DFT results

LDA run on ScAlN2 (No. 166), under biaxial strain of +0.8% in the (0001) plane finished: volume = 10 Å³ per atom
r2SCAN run on RuCo2 (No. 12), (001) surface, 11.4 Å thick layer (remark: doubtful) finished: work function = 4.3 eV
r2SCAN run on LiEuYF6 (No. 149) finished: density = 4.36 g/cm³, energy above competing phases = 116 meV/atom, cohesive energy = 5.41 eV/atom
r2SCAN run on Pd2V3TeS6 (P-62m) finished: density = 5.69 g/cm³, energy above competing phases = 101 meV/atom, cohesive energy = 4.35 eV/atom, states at Fermi level = 0.50 per eV per atom
PBEsol run on InScN2 (No. 156) finished: volume = 15 Å³ per atom
GW (G0W0 from PBEsol) run on zinc-blende GaP (F-43m) finished: computed smallest direct gap = 2.720 eV; vs experimental value: smallest direct gap = 2.78 eV (298 K, at zone centre)
a Pourbaix diagram (r²SCAN, with tabulated energies of ions and oxides) run on Cs2Ta4O11 (No. 156), pH: 7 finished: driving force to decompose in water at pH 7 and 1.23 V = 0.13 eV per atom, share of its atoms other than O and H that dissolve or leave as gas at pH 7 and 1.23 V = 33 %, volume of the solids with oxygen that it turns into at pH 7 and 1.23 V, over its own = 0.7
GFN1-xTB (tight binding) run on Ge3C (P3m1), neutral Ge vacancy (site 6 of 6), 32-atom cell finished: density of states within about 0.4 eV of the Fermi level = 0.180 states/eV per atom
PBEsol run on GaBP2 (No. 115), under biaxial strain of +1% in the (001) plane finished: volume = 16 Å³ per atom
r2SCAN run on Ti2CuAlB5 (Cmcm) finished: computed band gap = 0.0 eV
GW (G0W0 from r²SCAN) run on Rb(ClO4)Ne (No. 216), start: r²SCAN finished: computed band gap = 10.0 eV
r2SCAN run on Ti6InPb (No. 225), NSP calculation finished: formation energy = -0.1 eV per atom
r²SCAN+rVV10 run on Hg3O (No. 152) finished: bulk modulus = 45 GPa
r2SCAN run on Ag3Sb4O13 (No. 160) (remark: the magnetic order is undecided) finished: largest atomic moment = 1.12 μB, magnetisation = 0.00 T, lead of parallel spins over the best other order = -1 meV per magnetic atom
PBEsol run on 6H-silicon carbide (No. 186), under biaxial strain of +0.8% in the (11-20) plane finished: energy relative to the unstrained cell = 2.213 meV/atom, mean in-plane stress, positive in tension = 4.296 GPa
GLLB-SC run on CuGaSSe (No. 9), under 4 GPa pressure finished: computed band gap = 1.9 eV; vs experimental value: CuGaSSe (I-42d) at ambient pressure: optical gap = 1.92 eV (temperature not clearly stated, probably 77 K, absorption)